DFT results

Sc2NbN3 (Pnma, #62) | r²SCAN | formation enthalpy -1.89 eV atom⁻¹
Li2ZnSiSe2S2 (C2) | HSE | formation enthalpy -1.06 eV atom⁻¹
Cs2WOF5 (I4mm, #107) | r2SCAN+U | formation enthalpy -2.92 eV atom⁻¹
Cs2RbHgF5 (Immm, #71) | r²SCAN | formation enthalpy -2.46 eV atom⁻¹
BaSrTiSnO6 (F-43m, #216) | DFT-LDA (remark: doubtful: it includes the strain energy of another functional's geometry) | formation enthalpy -3.03 eV atom⁻¹
Ru3P2 (P-3m1) | DFT-LDA (remark: doubtful: it includes the strain energy of another functional's geometry) | formation enthalpy -0.49 eV atom⁻¹
TaCu3 (P4/mmm, #123) | PET-OMAD-S (machine-learned potential) | formation enthalpy 0.08 eV atom⁻¹
LaBiSe3 (P2_1/m, #11) | r2SCAN+rVV10 | formation enthalpy -1.35 eV atom⁻¹
Sr3MgGeP4 (P212121) | r²SCAN | formation enthalpy -1.01 eV atom⁻¹
ZnHf2Zr3Ta2O16 (P1) | r²SCAN | formation enthalpy -3.36 eV atom⁻¹
CuAsS2 (R-3, #148) | r²SCAN | formation enthalpy -0.17 eV atom⁻¹
TaNbAu6Zn4 (P4/mmm, #123), (1+1) SL | GGA-PBEsol | formation enthalpy -0.20 eV atom⁻¹
double perovskite La2MgTiO6 | GGA-PBEsol | formation enthalpy -3.35 eV atom⁻¹
Mg2Sc2Ir4B (I4/mmm, #139) | GGA-PBEsol | formation enthalpy -0.64 eV atom⁻¹
Pr2GeO4(CN2) (P-1, #2) | r²SCAN | formation enthalpy -2.15 eV atom⁻¹
ordered AlAs0.75Sb0.25 (P-4m2, #115) | r2SCAN+SOC | formation enthalpy -0.52 eV atom⁻¹
Sr3CaSb4N4 (Cm, #8) | GGA-PBEsol | formation enthalpy -0.55 eV atom⁻¹
Mn2Fe3Sn3 (Pmmm, #47) | r²SCAN (remark: doubtful: it includes the strain energy of another functional's geometry) | formation enthalpy 0.20 eV atom⁻¹
CuInSnTe4 (I-4, #82) | r²SCAN | formation enthalpy -0.29 eV atom⁻¹
PtCu3 (Pm-3m, #221) | mBEEF | formation enthalpy -0.17 eV atom⁻¹ [measured: formation enthalpy -43.19 kJ/mol (powder, direct synthesis calorimetry)]
ZrPd2Zn2 (C2/m, #12) | r²SCAN | formation enthalpy -0.55 eV atom⁻¹
Ta5IrGa2 (I4/mcm, #140) | r²SCAN | formation enthalpy -0.33 eV atom⁻¹
Y4As3Se (Pm-3m, #221) | r2SCAN+rVV10 | formation enthalpy -1.94 eV atom⁻¹
YPd4CuZn2 (R-3m, #166) | r²SCAN | formation enthalpy -0.56 eV atom⁻¹
Cu2HgHfS3Se (Cm) | GGA-PBEsol | formation enthalpy -0.60 eV atom⁻¹
CuSeO4 (P-1, #2) | r2SCAN+U | formation enthalpy -0.77 eV atom⁻¹ [measured: CuSeO4 (phase not stated): formation enthalpy -114.36 kcal/mol, or -0.82652 eV/atom (298 K)]
Mn4As3 (C2/m, #12) | r²SCAN | formation enthalpy -0.41 eV atom⁻¹
IrGa5 (I4/mcm, #140) | r²SCAN | formation enthalpy -0.29 eV atom⁻¹
VSTe (R-3m) | rVV10 | formation enthalpy -0.62 eV atom⁻¹
AgNaIn2S4 (I-42m) | GGA-PBEsol | formation enthalpy -0.63 eV atom⁻¹
Al2Te5 (C2/m, #12) | r2SCAN+rVV10 | formation enthalpy -0.38 eV atom⁻¹
Ca4InGa5Si2 (Imm2) | r²SCAN | formation enthalpy -0.50 eV atom⁻¹